{"compound": "body-centered cubic K", "system": "4 GPa", "method": "PBE", "heat capacity at constant pressure (300 K) [J/(mol K)]": 25.26, "standard entropy at 298.15 K [J/(mol K)]": 51.50, "observed": "K (Im-3m) at ambient pressure: heat capacity 29.58 J/(mol K) (298.15 K), standard entropy 15.2 cal/(mol K) (298 K, heat capacity integration)"}
{"compound": "face-centered cubic La", "method": "PBEsol", "heat capacity at constant pressure (300 K) [J/(mol K)]": 25.98, "observed": "La (P63/mmc): heat capacity 26 J/(mol K) (273 to 373 K, mean over the range)"}
{"compound": "rock-salt PbSe", "space_group": "Fm-3m", "method": "PBE", "heat capacity at constant pressure (300 K) [J/(mol K)]": 52.56, "standard entropy at 298.15 K [J/(mol K)]": 106.02, "observed": "heat capacity 50.2 J/(mol K) (cubic, 298 K), standard entropy 102.5 J/(mol K) (clausthalite, 298.15 K)"}
{"compound": "InKSe2", "space_group": "I4/mcm, No. 140", "method": "PBEsol", "heat capacity at constant pressure (300 K) [J/(mol K)]": 99.64, "standard entropy at 298.15 K [J/(mol K)]": 170.08, "long-wavelength refractive index n_∞ averaged over polarisation directions": 2.478}
{"compound": "SnPbTe2", "space_group": "P4/mmm", "method": "PBEsol", "heat capacity at constant pressure (300 K) [J/(mol K)]": 103.20, "standard entropy at 298.15 K [J/(mol K)]": 211.36}
{"compound": "rock salt KI", "system": "1 GPa", "method": "PBEsol", "heat capacity at constant pressure (300 K) [J/(mol K)]": 51.00, "standard entropy at 298.15 K [J/(mol K)]": 101.56, "observed": "KI (Fm-3m) at ambient pressure: heat capacity 55.1 J/(mol K) (298 K); KI (cubic, Fm-3m) at ambient pressure: standard entropy 106.3 J/(mol K) (298 K)"}
{"compound": "antiperovskite InTi3N", "method": "PBEsol", "remark": "doubtful: differences from other cells or methods may come from unequal k-meshes, smearings or other settings", "heat capacity at constant pressure (300 K) [J/(mol K)]": 107.40, "standard entropy at 298.15 K [J/(mol K)]": 126.15}
{"compound": "NaCl-type RbI", "system": "2 GPa", "method": "LDA", "heat capacity at constant pressure (300 K) [J/(mol K)]": 50.28, "standard entropy at 298.15 K [J/(mol K)]": 105.58, "observed": "RbI (Fm-3m) at ambient pressure: heat capacity 52.5 J/(mol K) (300 K); RbI (cubic, Fm-3m) at ambient pressure: standard entropy 118 J/(mol K) (298 K)"}
{"compound": "Li", "space_group": "Im-3m", "method": "PBEsol", "heat capacity at constant pressure (300 K) [J/(mol K)]": 23.45, "standard entropy at 298.15 K [J/(mol K)]": 27.25, "observed": "heat capacity 24.77 J/(mol K) (298.15 K), standard entropy 29.1 J/(mol K) (Na type (bcc), 298 K)"}
{"compound": "fcc Sr", "method": "PBE", "remark": "doubtful: the result may have an error that comes from the set-up or the analysis", "heat capacity at constant pressure (300 K) [J/(mol K)]": 25.33, "standard entropy at 298.15 K [J/(mol K)]": 53.83, "observed": "heat capacity 26.4 J/(mol K) (α, 300 K), standard entropy 54.39 J/(mol K) (298 K)"}
{"compound": "body-centered cubic Rb", "system": "6 GPa", "method": "PBEsol", "heat capacity at constant pressure (300 K) [J/(mol K)]": 25.45, "standard entropy at 298.15 K [J/(mol K)]": 60.29, "observed": "Rb (Im-3m) at ambient pressure: heat capacity 31 J/(mol K) (298 K); Rb (bcc, Im-3m) at ambient pressure: standard entropy 76.8 J/(mol K) (298 K)"}
{"compound": "rock salt KCl", "space_group": "Fm-3m, No. 225", "system": "8 GPa", "method": "LDA", "heat capacity at constant pressure (300 K) [J/(mol K)]": 47.10, "standard entropy at 298.15 K [J/(mol K)]": 65.44, "observed": "KCl (Fm-3m) at ambient pressure: heat capacity 51.3 J/(mol K) (298 K), standard entropy 82.59 J/(mol K) (298.15 K)"}
{"compound": "InAlCu2Te4", "space_group": "I-4, No. 82", "method": "PBEsol", "heat capacity at constant pressure (300 K) [J/(mol K)]": 191.44, "standard entropy at 298.15 K [J/(mol K)]": 324.08}
{"compound": "Sn7Si", "space_group": "P-43m", "method": "PBEsol", "heat capacity at constant pressure (300 K) [J/(mol K)]": 191.04, "standard entropy at 298.15 K [J/(mol K)]": 329.36}
{"compound": "Ba", "space_group": "Fm-3m", "method": "PBEsol", "heat capacity at constant pressure (300 K) [J/(mol K)]": 26.21, "standard entropy at 298.15 K [J/(mol K)]": 62.70, "observed": "Ba (Im-3m): heat capacity 28.2 J/(mol K) (298 K); Ba (bcc, Im-3m): standard entropy 62.8 J/(mol K) (298 K)"}